compound  symmetry  case  measured  functional  remark  result
BiCu(CO3)2  P21  -  -  r²SCAN+rVV10  -  theoretical band gap 2.01 eV
Co₂PtSi₂  P4/mbm, tetragonal  -  -  DFT (r2SCAN)  -  volume 11.7 Å³ per atom
C15 HoRh₂  -  -  volume = 17.06 Å³/atom (diffraction)  BLYP  -  volume 18.6 Å³ per atom
AsBaCuMnTe (001)  P4/nmm, tetragonal  -  -  r²SCAN+rVV10  -  surface energy 0.71 J/m²
Co₂GaSm₆  Immm, orthorhombic  -  -  DFT (r2SCAN)  -  electrons per atom (filled shells, Sm 5d) 2.2; band centre from the Fermi level (filled shells, Sm 5d) -1.46 eV; electrons per atom (filled shells, Co 3d) 7.9; band centre from the Fermi level (filled shells, Co 3d) -1.72 eV; electrons per atom (filled shells, Ga 4s) 1.2; band centre from the Fermi level (filled shells, Ga 4s) -6.09 eV
C₁₄H₁₁KO₄  C2/c, monoclinic  -  -  DFT (r2SCAN)  -  r2SCAN gap without the coupling 3.72 eV
BaBi2ZrO6  R3  -  -  DFT (r2SCAN)  doubtful  hole mass (harmonic mean over directions) 2.169 m_e
BaC₃Sr  P-1, triclinic  N-for-C substitution  -  a hydrogen-like model (on r²SCAN+rVV10's band mass)  a hydrogen-like estimate  defect's deepest level, from the nearer band edge 0.02 eV; dopant donor level below the conduction-band bottom 0.02 eV
Ag₂PdPt₃S₈  P2/m, monoclinic  temperature: 300 K  -  DFT (r2SCAN)  -  lattice thermal conductivity 4.7 W/(m K); isotopically pure lattice thermal conductivity 4.7 W/(m K); lattice thermal conductivity in 100 nm grains 2.5 W/(m K); lattice thermal diffusivity 2.4 mm²/s; isochoric heat capacity 1.91 MJ/(m³ K); heat capacity weighted anharmonic linewidth percent of frequency 1.1
RuO₂ in contact with AlGaAs₂(110)  -  -  -  r²SCAN with HSE06 band edges  this method failed a lab check: a barrier's change between two contacts on one III–V crystal; this method failed a lab check: a barrier's change between two nitrides or other such compounds on Si or Ge  electron barrier 1.27 eV; hole barrier 0.47 eV
Bi₄Li₂Mg₂Sr₃  P-3m1, trigonal  -  -  r²SCAN+rVV10  -  theoretical least direct gap 1.12 eV; theoretical band gap with spin-orbit coupling 0.48 eV
CuEr₂O₁₄S₂Se₂  P-1, triclinic  -  -  r²SCAN+U  -  shear modulus 32 GPa; Young's modulus 78 GPa
Ge₂SSe  R3m, rhombohedral  -  -  r²SCAN+rVV10  -  shear modulus 12.7 GPa; Young's modulus 32.1 GPa; Poisson ratio 0.27; density 4.27 g/cm³; hydrostatic bulk modulus 13.7 GPa; universal anisotropy index 5.9
O₁₂TeY₆  R-3, rhombohedral  Mg-for-Y substitution  -  r²SCAN with HSE06 band edges  -  emission width at 300 K (electron capture at charge 0) 0.73 eV
Ga₃ScTi₃  P6₃/m, hexagonal  -  -  DFT (r2SCAN)  -  plasma frequency 1.82 eV; rms Fermi velocity 2.22 ×10⁵ m/s; resistivity times mean free path 38.0 ×10⁻¹⁶ Ω m²; lowest plasma frequency 1.29 eV; highest plasma frequency 2.57 eV; resistivity times mean free path along best axis 20.7 ×10⁻¹⁶ Ω m²
BiGe₂ScTe₅  P3m1, trigonal  -3% (0001) biaxial strain  -  rev-vdW-DF2  -  hole mass (harmonic mean over directions) 0.200 m_e; energy relative to the unstrained cell 14.16 meV/atom; mean in-plane stress, positive in tension -2.605 GPa
Co₂IrTi₃  P4/mmm, tetragonal  -  -  DFT (r2SCAN)  -  reflectance (450 nm) 52 %; reflectance (550 nm) 50 %; reflectance (633 nm) 49 %; reflectance (650 nm) 49 %
Nb₂Ta₃V  C2/m, monoclinic  -  -  DFT (r2SCAN)  -  states at Fermi level with spin-orbit coupling 1.15 per eV per atom; cohesive energy with spin-orbit coupling 6.64 eV/atom
defect chalcopyrite Al₂CdTe₄  -  In-for-Cd substitution, growth conditions most conducive to defect formation  -  r²SCAN+rVV10 with HSE06 band edges  -  formation energy with Fermi level in mid gap 0.18 eV
BaF₈Mo₂ (010)  Immm, orthorhombic  12.5 Å thick film  -  DFT-PBEsol  not the ground state  net magnetic moment 0.55 μB per atom
B₃GeO₇Rb  Pna2₁, orthorhombic  -  -  DFT (r2SCAN)  signs depend on the cell's orientation  ions' part of the Pockels coefficient (r33) 0.75 pm/V; ions' part of the Pockels coefficient (r23) -0.62 pm/V; ions' part of the Pockels coefficient (r51) -0.56 pm/V; ions' part of the Pockels coefficient (r42) -0.23 pm/V; ions' part of the Pockels coefficient (r13) -0.32 pm/V
Al₃CuHf₂  P6₃/mmc, hexagonal  -  -  DFT (r2SCAN)  -  volume 16.4 Å³ per atom
NbZn₁₆  Cmcm, orthorhombic  -  -  DFT (r2SCAN)  -  formation energy -0.06 eV per atom
La₂Se₃Sr  P-3m1, trigonal  -  -  r²SCAN+rVV10  -  plasma frequency 2.85 eV; rms Fermi velocity 4.75 ×10⁵ m/s; resistivity times mean free path 30.4 ×10⁻¹⁶ Ω m²; lowest plasma frequency 1.49 eV; highest plasma frequency 3.33 eV; resistivity times mean free path along best axis 22.7 ×10⁻¹⁶ Ω m²
Cl₉In₇  Pa-3, cubic  -  -  r²SCAN+rVV10 shifted to the HSE06 gap  -  refractive index at long wavelengths 2.27; electronic permittivity 5.14; refractive index at 589 nm 2.42; onset of direct absorption at 1 per μm 3.05 eV; theoretical onset above band gap 0.34 eV; onset of direct absorption at 10 per μm 3.27 eV
BaMnNiP₂  I-4m2, tetragonal  -  -  hybrid DFT (HSE06)  -  theoretical gap of one spin 0.98 eV
MoWIr4In2  P4/mmm  -  -  PET-OMat-S (machine-learned potential)  -  volume 16.1 Å³ per atom
CsF₄O₂OsRb  Cm, monoclinic  +1.5% (001) biaxial strain  -  DFT (r2SCAN)  -  lattice constant a 10.58 Å; lattice constant b 6.349 Å; lattice constant c 4.827 Å; density 5.291 g/cm³; mean distance to the nearest neighbour 2.143 Å; longest distance from Cs to its first shell of neighbours 3.350 Å
tin niobate (SnNb₂O₆)  R3, rhombohedral  -  -  DFT (r2SCAN)  -  density 5.31 g/cm³
AgO₆UV  P2₁/c, monoclinic  -  -  hybrid DFT (HSE06)  -  theoretical band gap 3.36 eV
Bi₂Rb₃Te₆U  C2/m, monoclinic  -  -  r²SCAN+rVV10  -  volume 38.7 Å³ per atom
CdInSbS  R3m  -  -  r²SCAN+rVV10  -  states at Fermi level with spin-orbit coupling 0.00 per eV per atom